DFT results

HSEsol predicts that a vanadium substitutional on Sr in orthorhombic perovskite strontium hafnate (space group Pnma) (1 in every 8 substituted) has a theoretical largest energy gap near the Fermi level of 3.081 eV, a theoretical energy separation between the highest filled and lowest empty states of 3.081 eV, a total magnetic moment per cell of 3 μB and a maximum local spin moment of 2.366 μB. As measured, SrHfO3 (Pnma) has a band gap of 6.1 eV (film, spectroscopic ellipsometry).